First-principles data

Compound & Symmetry & Case & Functional & Remark & Result & experiment \\
\hline
trigonal WSSe & P3m1, no. 156 & point defect Cl_Se (site 1 of 4), sublattice concentration 1/12 & LDA & doubtful & theoretical widest gap near the Fermi level 0.251 eV & WSSe (P3m1): optical gap 1.84 eV (film, 1 layer, photoluminescence band centre) \\
trigonal Ba2TaIrSe6 & P-3m1, no. 164 & - & r2SCAN & - & density 7.01 g/cm³; energy above competing phases 56 meV/atom; cohesive energy 4.79 eV/atom & - \\
rhombohedral Ca2PoI2 & R-3m, no. 166 & temperature: 300, bands: hse06, carriers: holes, doping: 19 & phonons at Γ and the response to a field (r²SCAN+rVV10) & - & static permittivity, as AMSET was given it 7.3; polar phonon's effective energy 26 meV & - \\
CrB-type ScSi & Cmcm, no. 63 & - & r2SCAN & - & shear modulus 76 GPa; Young's modulus 184 GPa & - \\